First-principles data

Task: estimate the r2SCAN result for tetragonal Ba5Hf4O13 [I4/mmm, no. 139] (uniaxially strained by +1% along [001]).
Answer: unit-cell edge length a 4.154 Å, lattice constant c 38.82 Å, mass density 7.977 g cm⁻³, average nearest-neighbour interatomic distance 2.255 Å, distance from hafnium to the closest atom in its first coordination shell 2.077 Å and distance from Hf to its farthest first-shell neighbor 2.125 Å

Q: What does PBEsol give for monoclinic RuCo6 [C2/m, no. 12] (biaxially strained by +0.5% in the (100) plane)?
A: The unit-cell edge length a is 7.835 Å, the unit-cell parameter b is 3.520 Å, the lattice constant c is 5.581 Å, the mass density is 9.916 g cm⁻³, the average nearest-neighbour interatomic distance is 2.443 Å and the distance from cobalt to the closest atom in its first coordination shell is 2.422 Å.

Q: What does HSE06 give for monoclinic manganese metagermanate [C2/c, no. 15] (remark: not the ground state)?
A: The unit-cell edge length a is 9.958 Å, the unit-cell parameter b is 9.323 Å, the lattice constant c is 5.298 Å, the mass density is 4.856 g cm⁻³, the average nearest-neighbour interatomic distance is 1.815 Å and the cell angle beta (conventional cell) is 102.5 degrees.
As measured, it has a = 9.914, b = 9.273, c = 5.274 Å (298 K, neutron powder diffraction, on the paper's own axes). As measured, MnGeO3 (orthopyroxene, Pbca) has a density of 4.777 g/cm³ (calculated from lattice constants, X-ray diffraction).

Q: What does r2SCAN give for corundum-type indium(III) oxide?
A: The unit-cell edge length a is 5.519 Å, the lattice constant c is 14.59 Å, the mass density is 7.189 g cm⁻³, the average nearest-neighbour interatomic distance is 2.134 Å and the mean In–neighbor distance (6 nearest neighbors) is 2.198 Å.
When it is measured, a = 5.487, c = 14.51 Å (diffraction) and the density is 7.31 g/cm³ (rhombohedral, calculated from the unit cell).

Task: estimate the r²SCAN+D3 result for monoclinic Sr2CaWO6.
Answer: unit-cell edge length a 5.742 Å, unit-cell parameter b 5.854 Å, lattice constant c 9.994 Å and β angle 125.22 degrees
In the lab, it shows a = 5.77, b = 5.854 Å (powder X-ray diffraction, on the paper's own axes).

Task: estimate the RPBE result for sylvanite (AgAuTe4).
Answer: unit-cell edge length a 9.192 Å, unit-cell parameter b 4.858 Å, lattice constant c 10.348 Å and β angle 123.61 degrees
When AgAuTe4 (P2/c) is measured, b = 4.478 Å (X-ray structure refinement, on the paper's own axes).